Computed values

Crystal & Space group & Case & Theory & Remark & Magnetic moment per atom [Bohr magnetons per atom] & experiment \\
\hline
MnGaGe & #129 & - & r2SCAN & - & 0.00 & saturation moment per atom = 0.5533 μB (4.2 K, saturation magnetization) \\
Rb₂ReCl₆ & #225 & (111) slab, 5.7 Å thick layer & HSEsol & not the ground state & 0.33 & - \\